{"formula": "LaY4Co4", "sg": "Immm", "xc": "PBEsol", "formation energy [eV per atom]": -0.13}
{"formula": "rutile-type tungsten dioxide", "expt.": "WO2 (P21/c): formation enthalpy -560.7 kJ/mol (298 K)", "xc": "PBE", "formation energy [eV per atom]": -1.83}
{"formula": "Cs2Hg2ZnPo4", "sg": "C222", "xc": "r²SCAN+rVV10", "formation energy [eV per atom]": -0.52}
{"formula": "K2PtBi2", "sg": "P21/c", "xc": "r²SCAN+rVV10", "formation energy [eV per atom]": -0.42}
{"formula": "Li3Mn2Fe3O8", "sg": "P2", "xc": "r2SCAN", "formation energy [eV per atom]": -1.88}
{"formula": "strontium disilicide", "sg": "P-3m1", "expt.": "SrSi2 (I41/amd): formation enthalpy -120.9 kJ/mol, or -0.4177 eV/atom (298 K, Knudsen effusion mass spectrometry and weight loss)", "xc": "PET-OMAD-S (machine-learned potential)", "formation energy [eV per atom]": -0.42}
{"formula": "CsCl-type ScMg", "xc": "PBEsol", "formation energy [eV per atom]": -0.03}
{"formula": "OsAsTe", "sg": "P2_12_12", "xc": "r2SCAN", "formation energy [eV per atom]": -0.21}
{"formula": "LuAuO2", "sg": "R-3m", "xc": "r²SCAN+rVV10", "formation energy [eV per atom]": -2.44}
{"formula": "cadmium disulfate", "sg": "P2_1/c", "xc": "r²SCANh", "formation energy [eV per atom]": -1.42}
{"formula": "NaMgHfH5", "sg": "P3m1", "xc": "r2SCAN", "formation energy [eV per atom]": -0.31}
{"formula": "K2MgRuH6", "sg": "Fm-3m", "xc": "rev-vdW-DF2", "formation energy [eV per atom]": -0.20}
{"formula": "Li2CuHfO4", "sg": "I-4m2", "xc": "r2SCAN", "formation energy [eV per atom]": -2.39}
{"formula": "AlB2-type scandium diboride", "expt.": "formation enthalpy -307 kJ/mol (298 K, solute-solvent drop calorimetry)", "xc": "r2SCAN", "formation energy [eV per atom]": -0.91}
{"formula": "Ni3Si6As2P7", "sg": "Imm2", "xc": "r2SCAN", "formation energy [eV per atom]": -0.27}
{"formula": "SrWO4", "sg": "P6222", "expt.": "SrWO4 (I41/a): formation enthalpy -1639 kJ/mol (298 K, Barin's thermochemical tables)", "xc": "r2SCAN", "formation energy [eV per atom]": -2.78}
{"formula": "SrHgSn2O6", "sg": "R32", "xc": "r2SCAN", "formation energy [eV per atom]": -1.83}
{"formula": "PdBe", "sg": "P2_13", "xc": "r2SCAN", "formation energy [eV per atom]": -0.46}
{"formula": "CsLuCdTe3", "sg": "Cmcm", "xc": "r2SCAN", "formation energy [eV per atom]": -1.25}
{"formula": "LiPt3Cd2", "sg": "P4/mmm", "xc": "PBEsol", "formation energy [eV per atom]": -0.35}
{"formula": "LaCu4Ga", "sg": "Cmmm", "xc": "r2SCAN", "formation energy [eV per atom]": -0.27}
{"formula": "KCuThS3", "sg": "Cmcm", "xc": "r2SCAN", "formation energy [eV per atom]": -1.69}
{"formula": "MgRuVO6", "sg": "P-42_1m", "xc": "r2SCAN", "formation energy [eV per atom]": -2.03}
{"formula": "LaMg", "sg": "Fd-3m", "expt.": "LaMg (β-brass type, Pm-3m): formation enthalpy -24.3 kJ/mol (292 K)", "xc": "r2SCAN", "formation energy [eV per atom]": 0.06}
{"formula": "YNiB4", "sg": "Cmmm", "xc": "LDA", "formation energy [eV per atom]": -0.59}
{"formula": "Ti2W3Ni", "sg": "P4/mmm", "xc": "r2SCAN", "formation energy [eV per atom]": -0.14}
{"formula": "AgCuTi", "sg": "P3m1", "xc": "PET-OMat-S (machine-learned potential)", "formation energy [eV per atom]": 0.09}
{"formula": "Mg2AuAl3", "sg": "R-3m", "xc": "r2SCAN", "formation energy [eV per atom]": -0.21}
{"formula": "TiZr2NbN4", "sg": "P-6m2", "xc": "LDA", "formation energy [eV per atom]": -1.95}
{"formula": "lutetium tellurate", "sg": "P-31c", "xc": "r2SCAN", "formation energy [eV per atom]": -2.65}
{"formula": "La3Ni", "sg": "Pnma", "expt.": "formation enthalpy -52.1 kJ/mol", "xc": "r2SCAN", "formation energy [eV per atom]": -0.17}
{"formula": "SrGaSiH", "sg": "P6_3mc", "xc": "r2SCAN", "formation energy [eV per atom]": -0.43}